Computed values

Zr$_{2}$N$_{2}$Se in P6$_{3}$/mmc, #194, valence-band holes; r²SCAN + spin-orbit coupling (remark: The undoped crystal's own electrons and holes change the coefficient by 10 μV/K or more up to 10¹⁸ per cm³ at 600 K and up to 10¹⁹ at 900 K, and the second set's often at heavier doping and lower temperature too. Those values hang on the gap, and on giving electrons and holes the same relaxation time. r2SCAN usually makes a gap too narrow); peak relaxation-time-normalized power factor at room temperature 4.3 ×10¹⁰ W/(m K² s); peak relaxation-time-normalized power factor at 900 K 27 ×10¹⁰ W/(m K² s)
SnNiTi$_{10}$Sb$_{4}$ in I422, #97; r2SCAN; N_3d(E$_{F}$) of Ti in states/(eV·Ti atom) 0.97; N_3d(E$_{F}$) of Ni in states/(eV·Ni atom) 0.67; N_5s(E$_{F}$) of Sn in states/(eV·Sn atom) 0.011; N_5p(E$_{F}$) of Sn in states/(eV·Sn atom) 0.14; N_5s(E$_{F}$) of Sb in states/(eV·Sb atom) 0.005; N_5p(E$_{F}$) of Sb in states/(eV·Sb atom) 0.049
RbAlSe$_{2}$O$_{8}$ in P-3m1, #164; r2SCAN; average QTAIM atomic volume of Rb 26.3 Å^3; average QTAIM atomic volume of Al 3.2 Å^3; average QTAIM atomic volume of Se 8.2 Å^3; average QTAIM atomic volume of O 16.6 Å^3
GeAsSe(001) on t-HfO$_{2}$(001); r²SCAN+rVV10; work of separation per unit area 0.462 J/m²; shortest interatomic distance across the interface 3.04 Å; potential step due to the interface dipole -0.885 eV
Ca3Au4Bi in R-3m; r2SCAN; number of 5d electrons per gold atom in filled states 9.8; gold 5d band centre (filled states only, Fermi level at zero) -4.38 eV; number of 6s electrons per bismuth atom in filled states 1.9; bismuth 6s band centre (filled states only, Fermi level at zero) -10.93 eV; number of 6p electrons per bismuth atom in filled states 4.0; bismuth 6p band centre (filled states only, Fermi level at zero) -2.60 eV
In$_{3}$RhPd$_{5}$Gd$_{3}$ in Imm2, #44; PBEsol; average DOS within approximately ±0.4 eV of the Fermi level 0.609 states/eV per atom; spin polarization P close to the Fermi level -2.83 %; Voigt–Reuss–Hill shear modulus 29.56 GPa; VRH Young's modulus 81.92 GPa; maximum zone-centre phonon frequency ω$_{max}$ of the modelled cell 152.7 1/cm; maximum local spin moment 6.999 μB
Co$_{3}$Si in P6$_{3}$/mmc, #194; r2SCAN; unit cell dimension a 4.892 Å; c-axis lattice parameter 3.909 Å; density 8.399 g/cm³; average distance from each atom to its closest neighbor 2.411 Å; distance from cobalt to the closest atom in its first coordination shell 2.410 Å; maximum first-shell Co–neighbour separation r$_{max}$ 2.449 Å [expt.: a = 4.98, c = 4.07 Å (powder)]
La$_{6}$GeSe$_{2}$S$_{3}$ in C2/m, #12; r²SCAN+rVV10; mean atomic volume 27 Å3/atom
Al$_{7}$Sr$_{6}$O$_{16}$F in I-42d, #122; r2SCAN; number of 3p electrons per aluminum atom in filled states 0.7; band center ε_3p − E$_{VBM}$ of occupied Al states -2.65 eV; number of 2p electrons per oxygen atom in filled states 5.3; band center ε_2p − E$_{VBM}$ of occupied O states -1.63 eV; number of 2p electrons per fluorine atom in filled states 5.8; band center ε_2p − E$_{VBM}$ of occupied F states -1.53 eV
GaCoV$_{6}$ in P-4m2, #115; r2SCAN; magnetization M 0.0 μB/atom
C$_{9}$H$_{16}$O$_{5}$S in P2$_{1}$, #4; r²SCAN+rVV10; energy separation ΔE to the next valence band 0.00 eV
InCdAsS in R3m, #160, V$_{Cd}$ center, in the growth that favours it most; r²SCAN+rVV10 with HSE06 band edges (remark: further charges may be stable); defect formation energy E^f for a mid-gap Fermi level 1.97 eV
La2RhS in Cmcm; r²SCAN+rVV10; incompressibility 83 GPa
Sm$_{2}$SCl$_{4}$ in C2/c, #15; r2SCAN; high-frequency dielectric constant 4.24; lattice contribution to the permittivity ε$_{latt}$ 7.60; refr. index 2.06; Δn 0.075; sub-bandgap reflectance 0.120; high-frequency polarizability α$_{∞}$ 21.2 Å³ per formula unit
La3Co2In3 in C2/m; r2SCAN (remark: metallic, and in good metals electrons carry most of the heat); B/G 2.87; v$_{l}$ 3.41 km/s; S-wave velocity V$_{S}$ 1.67 km/s; mean sound speed 1.87 km/s; T$_{D}$ 192 K; minimum phonon thermal conductivity 0.45 W m⁻¹ K⁻¹
Li4CaTeI4 in P3m1; r2SCAN; incompressibility 19 GPa